DFT results

DFT-r2SCAN predicts that KMgAsO4 (space group P2_1, no. 4) has an average volume per atom of 15.6 A^3/atom.
r²SCAN+rVV10 gives Al (001) in contact with β-NaFeO2-structured MgSiN2 (100) (remark: this method failed its lab check) a work of separation of 1.84 J/m², an adhesion work (no more than twice the surface energy of the metal) of 1.84 J/m² and an equilibrium contact angle of 58 degrees.
r²SCAN+rVV10 gives Ir (111) [Fm-3m] deposited on Nb3Ge (111) [Pm-3n] a work of separation of 4.80 J/m², a shortest distance across the interface of 2.54 Å and a Φ(Ir) − Φ(Nb3Ge) of 1.92 eV.
r²SCAN + SOC predicts that Ti2V2Zn (space group I4/mmm, no. 139) has a m_L(Ti) with spins along the c direction of -0.006 Bohr magnetons, a m_L(V) with spins along the c direction of -0.013 Bohr magnetons, an orbital moment μ_L of Ti with magnetisation parallel to [110] of -0.006 Bohr magnetons and an orbital moment μ_L of V with magnetisation parallel to [110] of -0.014 Bohr magnetons.
r²SCAN, for the best-conducting or the mean polarisation gives Bi3Se4 (space group R-3m) (remark: above a zero of ε1 at 1.19 eV that is too damped to count) a ħω_p of the lowest plasmon (most conductive polarisation or polarisation average) of 16.69 eV.
DFT-r2SCAN gives ordered AgBSe0.5S1.5 (space group C2, no. 5) an E_f of -0.28 eV per atom.
DFT-r2SCAN gives Sr2Pt4InGe3 (space group P-4m2, no. 115) an ε′(633 nm) of -8.1 and an imaginary part of the dielectric constant at a wavelength of 633 nm of 16.
DFT-PBEsol predicts that Sc2YAl2N5 (space group R-3m) has a bulk modulus B_0 of 213 GPa.
DFT-r2SCAN predicts that AgBi(CO3)2 (space group C2/c, no. 15) (remark: elastically unstable) has a ρ of 5.52 g/cm3.
DD-RSH-CAM predicts that a cesium-site vacancy in CsSmSiS4 (space group P2_12_12_1, no. 19) (remark: further charges may be stable; 4f levels left out) has an acceptor level (0/−1) above E_v of 0.87 eV and an acceptor level (0/−1) below E_c of 3.80 eV.
HSE06+D3 gives InVTe3 (space group R-3m, no. 166) a calculated minimum direct band gap of 0.90 eV and a ρ of 6.04 g/cm3.
DFT-HSE06 gives KOs2O6 (space group Fd-3m) a calculated energy gap of 0.00 eV. Measurements on it find a band gap of 0 eV (a metal, no gap).
DFT-r2SCAN predicts that Dy3Cu4Ge4 (space group Immm) has a (1/ρ)(dρ/dT) at 300 K of 0.36 % per K, a 77 K resistivity of 3.6 micro-ohm cm, a lowest 8 nm nanowire resistivity among the three axes at 300 K of 31 micro-ohm cm, a current-weighted electron mean free path at 300 K of 16 nm, a Drude lifetime τ_D at T = 300 K of 23 fs and an electronic part of the thermal conductivity at 300 K derived from the electrical resistivity via the W–F law of 35 W/m·K.
DFT-HSE06 predicts that ScPtAs (space group F-43m) has a calculated energy gap of 0.00 eV.
DFT-r2SCAN predicts that RuSi64 (space group P-43m, no. 215) has a single-crystal elastic constant C11 of 166 GPa, a single-crystal elastic constant C12 of 63.3 GPa and a single-crystal elastic constant C44 of 78.5 GPa.
r²SCAN shifted to the HSE06 gap gives Na3Th2PuN6 (space group C2/m, no. 12) a refractive index (589 nm, nearly ⊥ ab plane) of 2.68, a b-axis refractive index at 589 nm of 3.53 and a refractive index at 589 nm for light polarized at 4° to a of 3.57.
DFT-HSE06 gives K2PdBr2Cl4 (space group I4/mmm, no. 139) a calculated minimum direct band gap of 1.72 eV and a calculated electronic band gap E_g with SOC included of 1.48 eV.
HSEsol predicts that Bi2MoO6 (space group P2_1/c, no. 14) has an E_f of -1.60 eV per atom.
DFT-r2SCAN gives CuIrS2 (space group P2_1/m, no. 11) a cohesive energy including spin-orbit coupling of 4.42 eV per atom.
DFT-r2SCAN predicts that ZnRu2O6 (space group P321, no. 150) (at T = 300 K) has a lattice thermal conductivity (κ_l) along [100] of 10 W/m·K, a LTC along the b-axis of 10 W/m·K and a LTC along the c-axis of 12 W/m·K.
DFT-r2SCAN predicts that SrPdAuGa2 (space group P4/nmm, no. 129) has an absolute value of eQV_zz/h at the palladium nucleus of 132 MHz and a max. NQR freq. (Pd) of 39.6 MHz.
DFT-r2SCAN gives LaHfNi2Al4 (space group Amm2, no. 38) a reflectivity (450 nm) of 50 %, a reflectivity (550 nm) of 53 %, a reflectivity (633 nm) of 58 % and a reflectivity (650 nm) of 58 %.
r²SCAN+rVV10 predicts that BaAl4Te7 (space group Pc, no. 7) has an electric field gradient V_zz at Ba of -4.31 ×10²¹ V/m², an EFG asymmetry parameter η at the Ba site of 0.68, an absolute value of eQV_zz/h at the barium nucleus of 24.6 MHz and a max. NQR freq. (Ba) of 13.2 MHz.
r²SCAN+SOC predicts that LuCoPO (space group P4/nmm, no. 129) (+1.5% (001) biaxial strain) has a magnetic moment per atom of 0.14 μB per atom.
HSE06+D3 predicts that an atomically thin sheet of MgCd2Cl6 (space group C2/m, no. 12) (number of layers: 1) has a cleavage energy E_cl of 0.14 J/m².
r²SCAN+rVV10 predicts that HfSiS (001) [P4/nmm] deposited on ScPtSb (110) [F-43m] (remark: this method failed a lab check: work of separation) has a work of separation of 0.894 J/m².
r²SCAN+rVV10 predicts that RbTl2BSe3 (space group P2_1/m, no. 11) has an electric field gradient V_zz at B of 2.11 ×10²¹ V/m², an EFG asymmetry parameter η at the B site of 0.10, an absolute value of eQV_zz/h at the boron nucleus of 2.07 MHz and a max. NQR freq. (B) of 1.04 MHz.
DFT-r2SCAN gives Ca3N2 (space group C2/m) a mean longitudinal optical phonon energy of 53 meV.
DFT-r2SCAN predicts that NbPd9Cu2 (space group P4/mmm) has a bulk modulus B_0 of 184 GPa.
PET-MAD-S 1.6 (machine-learned potential) predicts that HfZr2Pd4As4 (space group Pm, no. 6) has an E_f of -0.88 eV per atom.
DFT-r2SCAN gives Na4Ag (space group I4_1/a, no. 88) a volume-normalized absorption cross section of a small nanosphere in water (400–700 nm) of 97 μm²/μm³ and a volume-normalized absorption cross section of a small nanosphere in water (700–1350 nm) of 3.1 μm²/μm³.
r²SCAN+rVV10 gives BaHoAuTe3 (space group Cmcm, no. 63) (remark: 4f levels left out) a ΔE_hull of 0.0 meV atom⁻¹, a ρ of 7.79 g/cm3 and a formation enthalpy with spin-orbit coupling of -1.426 eV per atom.